Calculated properties

Crystal; Space group; Case; Functional; Remark; Result; lab value
tetragonal Ag2 O4 Sc1; I4_1/a, no. 88; uniaxially strained by +1.5% along [001]; DFT-LDA; doubtful: the average over energy may be far from the value at the Fermi level itself, and can even change the other way; electronic DOS in a window of about ±0.4 eV centered on the Fermi energy 0.516 states/eV per atom; -
orthorhombic B4 Hf1 V1; Pmma, no. 51; 2/2 SL; DFT (PBEsol); -; "electronic DOS in a window of about ±0.4 eV centered on the Fermi energy 0.356 states/eV per atom; G_VRH 228.3 GPa; Young's modulus E in the Hill approximation 534.9 GPa; Poisson's ratio (Voigt–Reuss–Hill average) 0.171; aggregate compressional wave velocity VP 8.182 km s⁻¹; polycrystalline transverse sound velocity 5.153 km s⁻¹"; -
YCo3; R-3m; +2.4% uniaxial strain along [0001], other dimensions held; DFT (PBEsol); -; "electronic DOS in a window of about ±0.4 eV centered on the Fermi energy 1.326 states/eV per atom; spin polarization ratio near the Fermi energy -57.96 %; maximum atom-resolved spin moment 1.457 μB; strain-induced change in total energy 5.296 meV per atom; longitudinal stress in uniaxial tension (+) or compression (−) 5.354 GPa"; unstrained YCo3 (R-3m): ordered moment = 0.4 μB (single crystal, for Co, polarised neutron diffraction)
rhombohedral Mg2 Ni9 Sc1; R-3m, no. 166; +2% (0001) biaxial strain; DFT (PBEsol); -; "electronic DOS in a window of about ±0.4 eV centered on the Fermi energy 1.088 states/eV per atom; spin polarization ratio near the Fermi energy -16.02 %; maximum atom-resolved spin moment 0.221 μB; strain-induced change in total energy 8.592 meV per atom; average in-plane normal stress (+ tensile, − compressive) 5.628 GPa"; -